Compound  Space group  System  observed  Theory  Remark  Result
C16H24MgN2O8  P-1, triclinic  -  -  r2SCAN+rVV10  -  CBM effective mass 16.00 m_e
La3MgSn12  P4/mmm  -  -  DFT-r2SCAN  -  average QTAIM atomic volume of La 23.1 Å^3; average QTAIM atomic volume of Mg 8.0 Å^3; average QTAIM atomic volume of Sn 29.7 Å^3
Ga2Co2Ge  P-3m1, trigonal  -  -  DFT-r2SCAN  -  E_form -0.15 eV atom⁻¹
Li2Na3SbO5  C2/m, monoclinic  -  -  DFT-HSE06  -  calculated direct band gap 4.35 eV; calculated Eg (with SOC) 4.02 eV; calculated direct gap Eg,dir with spin-orbit coupling included 4.36 eV
PtRuTa2(001) surface  C2/m, monoclinic  4.8 Å slab  -  HISS+SOC  doubtful  average DOS within approximately ±0.2 eV of the Fermi level 0.719 states/eV per atom
melt-quenched amorphous Si31C35H34 (at.%, 2.326 g/cc)  -  -  -  r2SCAN+rVV10  a learned potential made the glass  minimum thermal conductivity at 300 K (Cahill-Pohl model) 1.7 W/mK; Cahill minimum lattice thermal conductivity κ_min at high temperature 2.5 W/mK; speed of sound (longitudinal) 9.15 km/s; shear-wave velocity VS 5.53 km/s
Y2MgIr5B2  P4/mbm  -  -  DFT-r2SCAN  -  average interband ε₂ between 800 and 2500 nm 17
Ta2Co3Ge  P63/mmc  double counting: fixed, bands: pbesol, kelvin: 600  -  PBEsol+DMFT at 600 K with a fixed double counting  -  minimum of the magnetic-ion character at the VBM and at the CBM (DMFT, 0 if gapless or if the gap is set by a wide band) 0.00 %
AlGa4PN6  R3, rhombohedral  -  -  DD-RSH-CAM  -  calculated E_gap 2.67 eV
Zr3Au4Zn2  C2/m  -  -  DFT-r2SCAN  -  electric field gradient Vzz at Zn 6.83 ×10²¹ V/m²; η of the EFG at Zn 0.07; Zn quadrupolar coupling magnitude 20.2 MHz; maximum zinc nuclear quadrupole resonance (NQR) frequency 6.04 MHz
anatase TiO2  -  nearest-neighbor N_O–Al_Ti pair  -  DFT-HSE06  the host may rearrange around Al_Ti–N_O(0)  binding energy Eb (neutral defects, energy cost of separating the pair) 1.25 eV
SnLa6Se3S2  C2/m, monoclinic  -  -  r2SCAN+rVV10  -  distance between the nearest lanthanum and sulfur atoms 2.95 angstrom; distance between the nearest lanthanum and selenium atoms 3.01 angstrom; distance between the nearest lanthanum and tin atoms 3.10 angstrom
Rb3AcU2Te6  C2/m  -  -  DFT-HSE06  -  calculated E_gap 0.98 eV
Ba3ZnIrO6  C2/c  -  -  DFT-r2SCAN  -  E_form -2.19 eV atom⁻¹
PdSe2S4Br2  P-1  -  -  r2SCAN+rVV10 shifted to the HSE06 gap  -  long-wavelength index of refraction 2.57; high-frequency dielectric constant 6.60; real refractive index (589 nm) 2.87; zero-frequency electronic birefringence Δn(0) 0.549; birefringence value (Δn) at λ = 589 nm 0.698; direct optical absorption onset E_onset at 1 μm⁻¹ 2.33 eV
ordered BaTe0.25Se0.5S0.25  Imma, orthorhombic  -  -  r2SCAN and r2SCAN+rVV10  -  static dielectric constant κ 13.1
C8H6N2O3  P21/c  -  -  r2SCAN+rVV10  -  electron effective mass mn* (density of states) 16 m_e; effective density of states in the conduction band at 300 K 1.6e+21 cm^-3; energy difference between the first and second conduction bands 0.00 eV; hole effective mass mp* 11 m_e; density-of-states mass md* for holes 13 m_e; effective density of states for holes at T = 300 K 1.2e+21 cm^-3
ZrSr6O8  Fm-3m, cubic  V_O center, 24e site (0.21, 0, 0)  -  r2SCAN with HSE06 band edges  further charges may be stable  (+2/+1) level relative to the valence band maximum 2.73 eV; (+2/+1) level's depth below the conduction band minimum 2.57 eV; (+1/0) level relative to the valence band maximum 4.18 eV; (+1/0) level's depth below the conduction band minimum 1.12 eV
CuKAsCl6  C2, monoclinic  -  -  r2SCAN+rVV10  -  energy above hull (E_hull) 65 meV atom⁻¹; energy of cohesion 2.91 eV atom⁻¹; ρ 2.70 g/cm³
CuPuZrS4  Imma  -  -  DFT-r2SCAN  -  distance between the nearest copper and sulfur atoms 2.32 angstrom; distance between the nearest zirconium and sulfur atoms 2.56 angstrom; distance between the nearest plutonium and sulfur atoms 2.74 angstrom
AuNiS2  R-3m, rhombohedral  -  -  DFT-r2SCAN  -  average QTAIM atomic volume of Ni 9.4 Å^3; average QTAIM atomic volume of Au 24.0 Å^3; average QTAIM atomic volume of S 18.5 Å^3
YSb3S6  P2_1/m, monoclinic  -  -  DFT-HSE06  -  calculated E_gap 1.62 eV
MnAl2Si  P63/mmc  -  -  r2SCAN-L  doubtful: it includes the strain energy of another functional's geometry  E_form -0.25 eV atom⁻¹
sudovikovite (PtSe2)  -  -  volume = 20.18 Å³/atom (diffraction)  HSE06+D3(BJ)  doubtful: it relaxed to a cell whose proportions differ from the given one's by over 8%  volume per atom 19.1 Å³ per atom